Computed values

zinc-blende ZnTe, temperature: 300 by HSE06 => κ$_L$ along the highest-κ$_L$ direction (BTE, HSE06, 300 K) 17.29 W/(m K), average lattice thermal conductivity without isotope scattering at room temperature from the Boltzmann transport equation using HSE06 17.94 W/(m K), four-phonon scattering fraction for heat-carrying phonons at room temperature (BTE, HSE06) 19.3 %, phonon MFP at 50% of cumulative κ$_L$ at room temperature from the HSE06 Boltzmann transport equation 344.2 nm, 300 K lattice thermal conductivity (LTC) along a from the Peierls–Boltzmann equation using HSE06 17.29 W/(m K), b-axis lattice thermal conductivity at room temperature (HSE06, phonon BTE) 17.29 W/(m K) [measured: thermal conductivity = 18 W/(m K) (300 K)]
Sr2Rh3Sb4 (Fmmm), (001) surface, 19.9 Å film by r²SCAN+SOC (remark: doubtful: it includes the strain energy of another functional's geometry) => γ$_{surf}$ 0.2 J/m²
Ag2CaPbBr6 (R3) by LDA (VWN) => theoretical min. direct gap 2.212 eV
rock-salt ZrC, +2% axial strain along [111] at fixed cross-section by rev-vdW-DF2 => lowest optical phonon frequency at Γ (imaginary shown as negative) 406.3 cm^-1
ordered Ba$_{0.5}$Ca$_{0.5}$CrO$_4$ (P$\bar{3}$m1) by r²SCAN => r2SCAN band gap before spin-orbit correction 3.05 eV
Cr$_2$Ni$_2$Ge$_2$O$_9$ (P$\bar{3}$c1) by r²SCAN+U => ρ$_{calc}$ 5.89 g/cm^3, formation energy with respect to competing phases 53 meV per atom
Sc4P3Te (P63/mmc) by r²SCAN => ρ$_{calc}$ 4.10 g/cm^3, formation energy with respect to competing phases 1 meV per atom, E$_{coh}$ per atom 5.23 eV per atom, density of states at the Fermi level 0.20 per eV per atom
PtBa$_3$ (Cmcm) by r²SCAN+rVV10 => center-to-center distance between adjacent layers in the bulk 7.39 angstrom, minimum interatomic separation between neighbouring layers 4.61 angstrom
Sn$_4$PtRh$_3$Sr$_2$ (P$\bar{4}$m2) by r²SCAN => optical dielectric constant (real part, 633 nm) -6.5, imaginary part of the dielectric function at 633 nm 11
ZnAu (P2/m) by r²SCAN => optical dielectric constant (real part, 633 nm) -11, imaginary part of the dielectric function at 633 nm 11
BiInNb$_3$ (P$\bar{6}$m2) by r²SCAN+rVV10 => ρ$_{calc}$ 8.99 g/cm^3, formation energy with respect to competing phases 219 meV per atom, E$_{coh}$ per atom 4.98 eV per atom, density of states at the Fermi level 0.82 per eV per atom
Ni$_2$ZrBaSb$_2$ (R3m) by revTPSS => density of electronic states g(E) within roughly 0.2 eV on either side of the Fermi level 0.356 states/eV per atom
C$_4$H$_{12}$Cl$_4$N$_2$Pt (Cmce) by r²SCAN+rVV10 => atomization energy per atom with SOC 3.86 eV per atom
P21/c Co2Al9(001) on Fm-3m Au(111), fit 3 by r²SCAN+rVV10 => work of separation 2.75 J/m², minimum interfacial distance 2.51 angstrom, contact potential difference (CPD) -0.941 eV
La2AgAl5 (Cmcm) by r²SCAN => shear modulus G 36.6 GPa, Young's modulus E 93.5 GPa, Poisson's ratio (μ) 0.28, ρ$_{calc}$ 4.83 g/cm^3, inverse volume compressibility 70.0 GPa
Y3Au4Al2 (Amm2) by r²SCAN => Y 4d partial density of states at the Fermi level per eV per Y atom 1.01, Au 5d partial density of states at the Fermi level per eV per Au atom 0.089, Al 3p partial density of states at the Fermi level per eV per Al atom 0.63
Cu$_2$Ba$_2$O$_5$ (Pna2$_1$) by r²SCAN => B/G 2.34, compressional wave velocity 3.65 km/s, transverse sound velocity 1.90 km/s, mean sound speed 2.13 km/s, Debye temperature 247 K, κ$_{ph}$,min 0.63 W/(m K)
GaInCa$_2$S$_5$ (Cmc2$_1$) by r²SCAN => elastic stiffness constant C$_{11}$ 135 GPa, elastic stiffness constant C$_{12}$ 35.0 GPa, elastic stiffness constant C$_{13}$ 23.6 GPa, elastic stiffness constant C$_{22}$ 54.9 GPa, elastic stiffness constant C$_{23}$ 51.3 GPa, elastic stiffness constant C$_{33}$ 62.7 GPa
BiZr$_3$ (I$\bar{4}$) by r²SCAN => plasma energy 1.24 eV, v$_F$,rms 1.56 ×10⁵ m/s, resistivity–mean free path product (ρλ) 52.7 ×10⁻¹⁶ Ω m², ħω_p,min 1.10 eV, highest plasma frequency ω$_p$ in any direction 1.48 eV, product of bulk resistivity and mean free path (ρ$_{0λ}$) along the optimal axis 38.6 ×10⁻¹⁶ Ω m²
cubic perovskite NdAlO3 (Pm-3m), holes by HSE06 => peak thermoelectric power factor per relaxation time at room temperature 15 ×10¹⁰ W/(m K² s), peak thermoelectric power factor per relaxation time at 600 K 46 ×10¹⁰ W/(m K² s), peak thermoelectric power factor per relaxation time at 900 K 77 ×10¹⁰ W/(m K² s)
HfAgCsSe$_3$ (P2$_1$/m) by r²SCAN+rVV10 => electron mass parallel to the b-axis 0.32 m_0, electron effective mass in a direction tilted 10 degrees from the a axis 1.7 m_0, m$_e$* (10° from c*) 6.7 m_0
Al4B3P3As4 (R3m), neutral P-on-As antisite (site 4 of 4), 56-atom cell by RS-DDH => theoretical widest DOS gap near the Fermi level E$_F$ 1.174 eV, theoretical gap between the highest occupied and lowest unoccupied levels 1.174 eV
4H-NbSe$_2$ (P$\bar{6}$m2) by r²SCAN+rVV10 => energy barrier for interlayer sliding 1.62 meV/Å^2, interlayer slip barrier (harder-to-shear interface if there are two) 1.91 meV/Å^2
Sc$_6$SbAs$_3$S$_2$ (C2/m) by r²SCAN => ΔH$_f$ -1.7 eV per atom
ordered Ba$_{0.25}$Ca$_{0.75}$RuO$_3$ (Pm) by PBEsol => volume per atom 12 Å^3/atom
Al$_8$IrRh$_2$ (Cm) by r²SCAN => density of electronic states at ε$_F$ 0.30 per eV per atom
Nb$_4$AgP$_2$S$_{20}$ (C2/c) by r²SCAN+rVV10 => inverse volume compressibility 19.3 GPa
Pt$_2$Co$_2$Fe$_3$Mn$_3$ (P4mm), in the Mn$_3$Fe$_3$Co$_2$Ni$_2$ lattice by PBEsol (remark: doubtful) => average nearest-neighbor distance ⟨d$_{NN}$⟩ 2.383 angstrom, ⟨d$_{NN}$⟩ (Pt site, 12-fold coordination) 2.530 angstrom
UFe2Rb2S4 (C2/m) by r²SCAN => μ_0M_s 0.22 T, spin polarization at the Fermi level -100 %
NiRuMoW (Pmm2) by PBEsol => ν$_H$ 0.331, polycrystalline longitudinal sound velocity 5.770 km/s, transverse elastic wave velocity in the polycrystal 2.897 km/s, Debye characteristic temperature from elastic data 404.3 K
UCuBa$_2$O$_6$ (I4/m) by r²SCAN (remark: without LO-TO splitting) => maximum zone-center phonon frequency (no LO-TO splitting) 729 cm^-1
Pd$_2$Hf (Fmmm) by LDA => density of electronic states g(E) within roughly 0.4 eV on either side of the Fermi level 0.536 states/eV per atom